Simulation summary

lead hexafluorozirconate (Cmme, orthorhombic), p-type transport
functional: r2SCAN with spin–orbit coupling
Seebeck coefficient at 600 K and a carrier concentration of 1e+18 cm⁻³: 684 μV K⁻¹
Seebeck coefficient at 600 K and a carrier concentration of 1e+19 cm⁻³: 486 μV K⁻¹
Seebeck coefficient at 600 K and a carrier concentration of 1e+20 cm⁻³: 294 μV K⁻¹
Seebeck coefficient at 600 K and a carrier concentration of 1e+21 cm⁻³: 125 μV K⁻¹

Sc3Hf4N8 (R-3m)
functional: r2SCAN+rVV10
heat of formation: -2.0 eV per atom

WMoB (Fmmm)
functional: r2SCAN
zz component of the W electric-field-gradient tensor in its principal axis system: 10.2 ×10²¹ V/m²
tungsten electric field gradient (EFG) asymmetry parameter: 0.77
zz component of the Mo electric-field-gradient tensor in its principal axis system: -4.69 ×10²¹ V/m²
molybdenum electric field gradient (EFG) asymmetry parameter: 0.83
modulus of the molybdenum nuclear quadrupole coupling e²Qq/h: 2.49 MHz
Mo NQR frequency ν_NQR (highest line): 0.677 MHz

As2Se2S (C2/m), Ge on As's site, site 4i at 0.11 0 0.42, in the growth that favours it most
functional: r2SCAN+rVV10 with HSE06 band edges
formation energy at the VBM for charge state +1: 1.00 eV
formation energy at the VBM for charge state 0: 0.92 eV
formation energy at the VBM for charge state -1: 0.93 eV

CrIr (Pmma, orthorhombic)
functional: r2SCAN
volume per atom: 13 Å3/atom

(010)-oriented BaLaCuS₃ surface (P2₁/m, monoclinic), 8.1 Å thick film
functional: PBEsol
surface ionization potential: 4.3 eV

(001)-oriented barium molybdate surface (C2/m, monoclinic), O (out of BaO₃) termination above O, from the bulk band edges
functional: HSE06
surface ionization potential: 8.6 eV

C44H28LiN4 (P-1)
functional: r2SCAN+rVV10
zz component of the Li electric-field-gradient tensor in its principal axis system: 0.44 ×10²¹ V/m²
lithium electric field gradient (EFG) asymmetry parameter: 0.12
modulus of the lithium nuclear quadrupole coupling e²Qq/h: 0.430 MHz
Li NQR frequency ν_NQR (highest line): 0.215 MHz

gadolinium hexaboride (Pm-3m, cubic)
functional: optB86b-vdW
theoretical band gap E_g: 0.0 eV

PdNi₄AlP (P4/mmm, tetragonal), Ge_Al, 1 in every 4 substituted
functional: MACE-MPA-0 (machine-learned potential)
ΔE_sub: 1.0 eV

Ca₂IrAl (R3m, rhombohedral)
functional: r2SCAN+rVV10
CIELAB lightness L*: 72
a* value: -5
CIELAB yellow-blue coordinate b*: -10
CIE 1976 a,b chroma: 11

NaLi2Rh3O6 (R-3)
functional: r2SCAN
heat of formation: -1.3 eV per atom

Ni₄Au₅ (I4/mmm, tetragonal)
functional: EAM (force field)
B_0: 145 GPa

Cu3Au-type Mn₃Ge
functional: LAK
D(E) averaged from about 0.2 eV below to about 0.2 eV above E_F: 1.014 states/eV per atom
⟨v_F⟩: 3.610 10⁵ m/s
spin polarisation near the Fermi level: -63.92 %
maximum site-projected spin moment: 3.905 μB
measured: ordered moment = 0.87 μB (powder, for Mn, saturation magnetisation per Mn)

Tutton salt Rb₂Cr(SO₄)₂·6H₂O
functional: r2SCAN+U
E(VB) − E(VB−1) in the spin channel of the valence-band maximum: 0.00 eV

La₂AgSn₈ (P4/mmm, tetragonal)
functional: r2SCAN
mean La Bader volume: 23.2 Å^3
mean Ag Bader volume: 20.9 Å^3
mean Sn Bader volume: 29.3 Å^3

Co₃PtPdNi₇ (Pmmm, orthorhombic)
functional: PBEsol+DMFT
largest lasting magnetic moment of any d shell in the paramagnetic regime: 1.488 μB
largest instantaneous d-shell magnetic moment: 1.833 μB

RaMgSi (P4/nmm, tetragonal)
functional: r2SCAN
volume per atom: 30 Å3/atom

Zr₄InAsN₂ (P-6m2, hexagonal)
functional: r2SCAN
elastic constant C11: 259 GPa
elastic constant C12: 86.9 GPa
elastic constant C13: 103 GPa
elastic constant C33: 275 GPa
elastic constant C44: 108 GPa

PbTa₂V₂O₁₁ (R-3m, rhombohedral)
functional: r2SCAN
electron band mass: 1.40 m_0

(001)-oriented Zr₄TaN₄ surface (I4/m, tetragonal), 6.9 Å thick film
functional: r2SCAN
γ_surf: 1.7 J/m2

TiNb₂TaC₄ (P4/mmm, tetragonal), Mo_Ta, 1 in every 4 substituted
functional: PBEsol
D(E) averaged from about 0.4 eV below to about 0.4 eV above E_F: 0.347 states/eV per atom

Sr3CaZn (C2/m)
functional: r2SCAN
PDOS(E_F) of strontium 4d orbitals per eV per atom of Sr: 0.78
PDOS(E_F) of calcium 3d orbitals per eV per atom of Ca: 0.53
PDOS(E_F) of zinc 3d orbitals per eV per atom of Zn: 0.005

Sr₅CaSe₆ (C2/m, monoclinic)
functional: r2SCAN+rVV10
vib. free energy (50 K): 23 meV per atom
vib. free energy (100 K): 17 meV per atom
vib. free energy (200 K): -6 meV per atom
vib. free energy (298 K): -42 meV per atom
vib. free energy (600 K): -194 meV per atom
vib. free energy (1000 K): -457 meV per atom

CsTmZnTe₃ (Cmcm, orthorhombic)
functional: r2SCAN+rVV10 and r2SCAN
hole Fröhlich parameter α_h: 1.58
binding energy of the hole polaron: 26 meV
hole polaron effective mass: 0.57 m_0
mean longitudinal optical phonon energy: 17 meV

MgMnSi₂O₆ (C2/c, monoclinic)
functional: r2SCAN+U shifted to the HSE06 gap
refractive index n at 28° from [100] (λ = 589 nm): 1.66
refractive index for 589 nm light polarised parallel to the b-axis: 1.67
refractive index (589 nm, 50° from c): 1.67
measured: MgMnSi2O6 (kanoite, P21/c): refractive index = 1.715 (at 589 nm, least principal value, natural, Mn1.02Mg0.88Fe0.10)

CuPS₃ (P4₂/mnm, tetragonal)
functional: r2SCAN-L
site-averaged ³¹P magnetic shielding σ_iso: 248 ppm
spread of ³¹P isotropic shieldings across sites: 0 ppm

Sr6ZnOs2O12 (C2/m)
functional: r2SCAN
electron occupation of the 3d subshell per zinc atom: 9.9
occupied Zn 3d band center relative to the valence band maximum: -5.06 eV
electron occupation of the 5d subshell per osmium atom: 5.3
occupied Os 5d band center relative to the valence band maximum: -4.47 eV
electron occupation of the 2p subshell per oxygen atom: 5.2
occupied O 2p band center relative to the valence band maximum: -3.21 eV

LaSF (001) (P4/nmm) grown on InP (110) (F-43m)
functional: r2SCAN+rVV10
work of separation (WoS): 0.788 J/m2
shortest film–substrate distance: 2.65 Å
dipole potential step across the interface: -0.315 eV

wollastonite (calcium metasilicate) (P-1, triclinic), C_O, 2i Wyckoff site with reduced coordinates (0.27, 0.32, 0.28)
functional: r2SCAN with HSE06 band edges
zero-phonon energy for hole capture at a centre of charge -1: 3.80 eV
d_FC (hole capture, initial charge state -1): 1.26 eV
average phonon energy for hole capture in charge state -1: 69 meV
lower-bound estimate of the Huang–Rhys parameter S for hole trapping in charge state -1: 18.1
classical energy barrier for hole capture by multiphonon emission at charge -1: 1.29 eV
E_em (radiative h⁺ capture, initial charge -1): 2.55 eV

(001)-oriented Ca₄Mn₂O₇ surface (Cmce, orthorhombic), O termination above Ca₂MnO₂, from the bulk band edges
functional: HSE06
surface EA: 1.8 eV

In₂S₃ (001) (I4₁/amd)/SrTiO₃ (100) (Pm-3m)
functional: r2SCAN+rVV10 with HSE06 band edges
valence band discontinuity ΔE_v (positive if higher in In₂S₃): 0.85 eV
conduction band discontinuity ΔE_c (positive if higher in In₂S₃): -0.55 eV